Calculated properties

crystal & space group & case & functional & remark & result & measured \\
\hline
orthorhombic CFeY2 & Immm & -0.5% biaxial strain in the (001) plane & DFT-PBEsol & - & average volume per atom 20.0 Å^3/atom & - \\
hexagonal Cr6P4Sc & P-6m2 & - & DFT-r2SCAN & - & EFG tensor eigenvalue V_zz for Sc -0.70 ×10²¹ V/m²; quadrupole asymmetry parameter for scandium 0.76; magnitude of C_Q(Sc) 3.71 MHz; highest nuclear quadrupole resonance frequency of scandium 0.746 MHz & - \\
hexagonal Ge2IrSc3Zn3 (11-20) surface & P-62m & Zn-terminated, with 2 Sc beneath & DFT-r2SCAN & - & work function 3.10 eV & - \\
monoclinic BRbS3 & P2_1/c & sulfur-site nitrogen, site 4e at 0.06 0.7 0.87, in the growth that favours it most & r²SCAN with HSE06 band edges & - & E_f(q = +1, E_F = E_VBM) 2.19 eV; E_f(q = 0, E_F = E_VBM) 2.66 eV; E_f(q = -1, E_F = E_VBM) 4.01 eV & - \\
cotunnite-type BaF2 & - & - & the RPA on the bulk modulus (on r²SCAN's orbitals) & - & bulk modulus in the random-phase approximation 58.5 GPa & bulk modulus = 79 GPa (PbCl2 type) \\
monoclinic FeNa3Se3 & P2_1/c & - & r²SCAN shifted to the HSE06 gap & - & theoretical energy difference ΔE (absorption onset minus band gap) 0.01 eV; optical absorption edge at 10 μm⁻¹ (direct transitions only) 2.51 eV; α_dir(589 nm) 0.00 per μm; maximum theoretical PV efficiency for a 0.5-micrometer-thick absorber (direct absorption only) 14.8 % & - \\
trigonal F6PtZn & P-31c & at 300 K & DFT-r2SCAN & - & a-axis phonon thermal conductivity κ_ph 4.6 W/(m·K); lattice thermal conductivity along [010] 4.6 W/(m·K); c-axis lattice thermal conductivity 6.7 W/(m·K) & - \\
orthorhombic AgGa5Sc6 & Cmmm & - & DFT-r2SCAN & - & Sc 3d contribution to N(E_F) in states per eV per Sc atom 0.79; Ag 4d contribution to N(E_F) in states per eV per Ag atom 0.11; Ga 4s contribution to N(E_F) in states per eV per Ga atom 0.024; Ga 4p contribution to N(E_F) in states per eV per Ga atom 0.18 & - \\
C16H10HgN4O2 & P-1 & at 2 GPa & PET-OMat-S+D3(BJ) (machine-learned potential) & - & average volume per atom 9.3 Å^3/atom & C16H10HgN4O2 (P-1) at ambient pressure: volume = 10.44 Å³/atom (85 K, diffraction) \\
In3AuSb4 & I-42m & - & DFT-r2SCAN & - & lowest zone-centre optic mode frequency (negative when imaginary) 37.96 cm-1 & - \\
rock-salt TeZn & - & - & PET-OMAD-S (machine-learned potential) & without LO-TO splitting & highest-frequency Γ mode without LO–TO splitting 85 cm-1 & TeZn (zinc blende, F-43m): highest zone-centre phonon = 177 cm⁻¹ (single crystal, 300 K, off-resonance Raman) \\
monoclinic BiCa4I5 & C2/m & - & r²SCAN+rVV10 shifted to the HSE06 gap & - & theoretical energy difference ΔE (absorption onset minus band gap) 0.06 eV; optical absorption edge at 10 μm⁻¹ (direct transitions only) 3.18 eV; α_dir(589 nm) 2.3 per μm; maximum theoretical PV efficiency for a 0.5-micrometer-thick absorber (direct absorption only) 19.9 % & - \\
orthorhombic BCsO3Rb2 & Pmmn & - & DFT-r2SCAN & - & electron density-of-states effective mass 0.46 m0; N_c at 300 K 7.8e+18 cm⁻³; spacing of the two lowest CBs 1.28 eV; hole eff. mass 13 m0; valence band DOS mass 9.6 m0; effective density of states in the valence band at 300 K 7.5e+20 cm⁻³ & - \\
tetragonal GeS2 & P4_2/nmc & sulfur-on-germanium antisite & DFT-HSE06 & - & trap level E_t − E_v (+1/+2) 0.09 eV; trap depth E_c − E_t (+1/+2) 2.18 eV; trap level E_t − E_v (0/+1) 1.00 eV; trap depth E_c − E_t (0/+1) 1.27 eV; trap level E_t − E_v (-1/0) 1.27 eV; trap depth E_c − E_t (-1/0) 0.99 eV & - \\
orthorhombic AlSr2Zn3 & Fmmm & - & DFT-r2SCAN & - & nearest-neighbour Zn–Al distance 2.58 angstrom; nearest-neighbour Sr–Zn distance 3.35 angstrom & - \\
cubic Laves phase Fe2Lu (110) surface & - & Fe-terminated, with LuFe beneath & DFT-r2SCAN & - & work function 3.80 eV & - \\